Simulation summary

Dy2Sn2O7 (Fd-3m)
functional: r²SCAN
rms displacement along one axis at 298 K (Dy): 0.073 Å
rms displacement along one axis at 298 K (Sn): 0.052 Å
rms displacement along one axis at 298 K (O): 0.075 Å

melt-quenched amorphous Ca$_{0.36}$Al$_{0.33}$Si$_{0.31}$O$_{1.48}$
functional: r²SCAN+rVV10
remark: a learned potential made the glass
density: 2.823 g/cm³
Young's modulus: 79.833 GPa
mean coordination of the cations: 4.828
mean bond length: 2.028 Å
formation energy: -3.223 eV/atom

trigonal SrMgCu$_{2}$As$_{2}$ (P$\bar{3}$m1)
functional: HSE
volume: 19.2 Å³/atom

stannite Cu$_{2}$CdSnSe$_{4}$ (I$\bar{4}$2m), biaxial ε$_{∥}$ = -1.2%, (100) plane
functional: HSE
volume: 24.6 Å³/atom
lab value: unstrained Cu2CdSnSe4 (I-42m): volume = 24.26 Å³/atom (diffraction)

cubic Sc$_{2}$O$_{3}$, pair made of a Mg substitutional on Sc and an O monovacancy
functional: HSE
remark: at or just beyond a band edge in HSE06
transition level above valence band (-1/-2): 5.72 eV
transition level below conduction band (-1/-2): -0.03 eV

monoclinic Ba$_{3}$Cr$_{2}$O$_{8}$ (C2)
functional: DFT (HSE06)
band gap of the HSE06 run from which G0W0 starts: 2.33 eV

tetragonal V$_{2}$ZnSn$_{2}$ (I4/mmm)
functional: r²SCAN
largest atomic moment: 1.77 μB
magnetisation: 0.00 T
size of the spin polarisation at Fermi level: 0.00 %
lead of parallel spins over the best other order: -144 meV per magnetic atom

orthorhombic ReN$_{2}$H(010) surface (Pmn2$_{1}$)
functional: r²SCAN+rVV10
work function: 3.81 eV

MnFe3In4O12 (C2/c)
functional: r²SCAN+U+rVV10
bulk modulus: 184 GPa

tetragonal CaZrMn$_{4}$Si$_{4}$ (P4/mmm)
functional: r²SCAN
field gradient Vzz (Ca): -1.80 ×10²¹ V/m²
field gradient's asymmetry (Ca): 0.00
quadrupole coupling size (Ca): 1.78 MHz
highest NQR line (Ca): 0.381 MHz
field gradient Vzz (Zr): -4.29 ×10²¹ V/m²
field gradient's asymmetry (Zr): 0.00

tetragonal SrInP (P4/nmm)
functional: r²SCAN+rVV10
shear modulus: 27.1 GPa
Young's modulus: 66.6 GPa
Poisson ratio: 0.23
density: 4.52 g/cm³
hydrostatic bulk modulus: 40.8 GPa
universal anisotropy index: 0.71

cubic Sr$_{3}$Pd$_{4}$In$_{4}$ (I$\bar{4}$3m)
functional: r²SCAN
elastic constant (C11): 95.9 GPa
elastic constant (C12): 52.0 GPa
elastic constant (C44): 21.9 GPa

monoclinic CdInSnCl$_{5}$ (C2/c), Sn-119 Mossbauer data
functional: r²SCAN+rVV10
isomer shift against CaSnO3 or SnO2 (Sn): 4.37 mm/s
quadrupole splitting (Sn): 0.46 mm/s
field gradient Vzz (Sn): -5.47 ×10²¹ V/m²
field gradient's asymmetry (Sn): 0.33

hexagonal Hf$_{4}$InC$_{2}$As (P$\bar{6}$m2)
functional: rSCAN
density of states within about 0.2 eV of the Fermi level: 0.371 states/eV per atom

KZn2(BO3)Br2 (R32), holes
functional: r²SCAN + SOC
highest power factor over relaxation time (300 K): 11 ×10¹⁰ W/(m K² s)
highest power factor over relaxation time (600 K): 16 ×10¹⁰ W/(m K² s)
highest power factor over relaxation time (900 K): 16 ×10¹⁰ W/(m K² s)

cubic Cs$_{2}$RbCrF$_{6}$ (Fm$\bar{3}$m)
functional: MACE-MPA-0 (machine-learned potential)
shear modulus (Hill average): 13.23 GPa
Young's modulus (Hill average): 34.68 GPa
elastic constant C11: 60.54 GPa
elastic constant C12: 15.51 GPa
elastic constant C44: 9.13 GPa
Poisson's ratio (Hill average): 0.311